Measured properties

Researchers measured GeO2 (P3221, 9 atoms per cell, diffraction) and found that its cell volume V is 121.7 Å³, or 13.53 Å³ per atom. When As4S3 (Pnma, 28 atoms per cell, diffraction) is measured, the cell volume V is 736 Å³, or 26.28 Å³ per atom. When Na2FeCuC6N6 (Fm-3m, 64 atoms per cell, diffraction) is measured, the cell volume V is 1006 Å³, or 15.72 Å³ per atom. Researchers measured NiH12SO10 (P43212, 96 atoms per cell, 25 K, diffraction) and found that its cell volume V is 835 Å³, or 8.70 Å³ per atom. When BiTeBr (P3m1, 3 atoms per cell) is measured, the cell volume V is 100.3 Å³, or 33.42 Å³ per atom. When Cd(OH)2 (CdI2 type, P-3m1, 5 atoms per cell) is measured, the cell volume V is 48.98 Å³, or 9.80 Å³ per atom. Researchers measured U5Re3C8 (P4/mbm, Z = 2, diffraction) and found that its cell volume V is 422.7 Å³, or 13.21 Å³ per atom. When NbFeF6 (R-3, hexagonal axes, Z = 3, diffraction) is measured, the cell volume V is 356.5 Å³, or 14.85 Å³ per atom. When SiMg2 (cubic, Fm-3m, 12 atoms per cell) is measured, the cell volume V is 262.5 Å³, or 21.88 Å³ per atom. When BaH8C6O10S2 (P-1, 54 atoms per cell, 193 K, diffraction) is measured, the cell volume V is 578.5 Å³, or 10.71 Å³ per atom. Researchers measured ScAlAg2 (Fm-3m, Z = 4, diffraction) and found that its cell volume V is 282.8 Å³, or 17.68 Å³ per atom. Researchers measured C9H7IN2O (P-1, Z = 2, 120 K, diffraction) and found that its cell volume V is 476.5 Å³, or 11.91 Å³ per atom. When CdH10C6S2N4O8 (P21/c, Z = 2, 298 K, diffraction) is measured, the cell volume V is 660.4 Å³, or 10.65 Å³ per atom. Researchers measured LiScS2 (α-NaFeO2 type, R-3m, hexagonal axes, Z = 3) and found that its cell volume V is 215.7 Å³, or 17.97 Å³ per atom. When NiPb (NiAs type, P63/mmc, Z = 2, 298 K) is measured, the cell volume V is 78.75 Å³, or 19.69 Å³ per atom. When C8HF6N2O3Os (P-421m, 84 atoms per cell, 295 K, diffraction) is measured, the cell volume V is 1165 Å³, or 13.87 Å³ per atom.